Computed values

We ran PBEsol on BiV6Sb3 in R3m and found that its volume is 17.5 Å³ per atom.

We ran PBE on SiBCP in R3m and found that its volume is 11.4 Å³ per atom.

In the lab, Ga2Th (I41/amd) shows a volume of 21.95 Å³/atom (diffraction). When Ga2Th in I41/amd is calculated with r2SCAN, the volume is 22.2 Å³ per atom.

When RbCa(OH)3 in R3 is calculated with optB86b-vdW, the volume is 12.8 Å³ per atom.

We ran r2SCAN on CsNaLi3Cl5 in Pm and found that its volume is 24.8 Å³ per atom.

We ran PET-OMAD-S (machine-learned potential) on MgGeN2 in P3m1 (ε_biax = +3% in the (0001) plane) and found that its volume is 12.5 Å³ per atom.

When PtSrN in I4/mmm is calculated with r2SCAN, the volume is 19.2 Å³ per atom.

When Ce4BiO4I in P4/mmm is calculated with r²SCAN+rVV10, the volume is 21.6 Å³ per atom.

Measurements on Cs2ThCl6 (P-3m1) find a volume of 33.68 Å³/atom (diffraction). When Cs2ThCl6 in P-3m1 is calculated with r²SCAN+rVV10, the volume is 32.7 Å³ per atom.

We ran r2SCAN on Pd2LaB2C in I4/mmm and found that its volume is 13.4 Å³ per atom.

We ran r²SCAN+rVV10 on Eu2TeI2 in P-3m1 and found that its volume is 39.9 Å³ per atom.

We ran r2SCAN on MgCoNiGa in F-43m (no spin) and found that its volume is 12.3 Å³ per atom.

Measurements on TaKO3 (Pm-3m) find a volume of 12.69 Å³/atom (298 K, diffraction). We ran PBEsol on TaKO3 in Pm-3m and found that its volume is 12.7 Å³ per atom.

When Li5V2Mo3O10 in P1 is calculated with r²SCAN+U+rVV10, the volume is 9.6 Å³ per atom.

When SnInSBr in Pmn21 is calculated with optB86b-vdW, the volume is 27.9 Å³ per atom.

When Nb2RuZrN4 in P-6m2 is calculated with PBEsol, the volume is 10.6 Å³ per atom.